Computed values

| compound | space group | case | functional | cell volume per atom [Å3/atom] | measured |
|---|---|---|---|---|---|
| Ti4GaC3 | P63/mmc | - | r2SCAN meta-GGA | 11.9 | - |
| corundum-type Mn₂O₃ | - | - | r2SCAN meta-GGA | 10.1 | Mn2O3 (Ia-3): volume 10.44 Å³/atom (diffraction) |
| orthorhombic Cu₂HfS₃ | Pnma | spin polarization neglected | r2SCAN+rVV10 | 17.8 | - |
| monoclinic Cs₄PdP₂Se₈ | P2₁/c | - | r2SCAN+rVV10 | 33.2 | - |
| rhombohedral Cu₃VSeS₃ | R3m | - | r2SCAN meta-GGA | 20.0 | - |
| trigonal Sn₄TiS₄Se₆ | P3m1 | - | optB88-vdW | 24.7 | - |
| monoclinic MgCr₂Se₄ | C2/m | - | r2SCAN meta-GGA | 20.9 | - |
| La2Al3O6N | P-421m | - | r2SCAN meta-GGA | 13.7 | - |
| monoclinic PdIn | C2/m | - | r2SCAN meta-GGA | 18.7 | - |
| D022 VPd₃ | - | biaxially strained by +1% in the (001) plane | MACE-MPA-0 (machine-learned potential) | 14.9 | unstrained VPd3 (I4/mmm): volume 14.34 Å³/atom (diffraction) |
| tetragonal MgZnGeS₄ | I4̄ | ε_[110] = -1.2%, uniaxial | PET-OMat-S+D3(BJ) (machine-learned potential) | 21.0 | - |
| monoclinic Ni₅Pt₂Cu₂ | C2/m | - | r2SCAN meta-GGA | 11.9 | - |
| trigonal Bi₂STeCl₂ | P3m1 | - | optB88-vdW | 30.8 | - |
| L21 MnCo₂Si | - | biaxially strained by -1.2% in the (001) plane | DFT (PBEsol) | 10.6 | unstrained MnCo2Si (Fm-3m): volume 11.09 Å³/atom (diffraction) |
| orthorhombic Li₃AgO₄ | Pmmm | - | DFT (PBEsol) | 12.2 | - |
| Rb2Hg2Cd4Te7 | P42nm | - | HSE06 hybrid DFT | 37.3 | - |
| monoclinic ordered Ga₀.₁₂₅Al₀.₈₇₅N | Cm | - | r2SCAN meta-GGA | 10.5 | - |
| tetragonal Fe₄Ni₅ | I4/m | pressure: 10 GPa | EAM (force field) | 10.5 | - |
| cubic Ru₃Pt₅Al₈ | Pm3̄m | - | DFT (PBEsol) | 13.7 | - |
| rhombohedral ErScO₂ | R3̄m | - | SevenNet-l3i5 (machine-learned potential) | 16.7 | - |
| monoclinic Sr₂HfPtO₆ | C2/m | biaxially strained by +1.5% in the (001) plane | SevenNet-l3i5 (machine-learned potential) | 13.5 | - |
| tetragonal Ba₂Al₇Sn | P4̄m2 | - | r2SCAN meta-GGA | 24.6 | - |
| orthorhombic Zr₁₁Pt₄Zn₉ | Cmmm | - | r2SCAN meta-GGA | 18.6 | - |
| scheelite LaNbO₄ | - | - | DFT (PBEsol) | 13.8 | LaNbO4 (C2/c): volume 13.95 Å³/atom (diffraction) |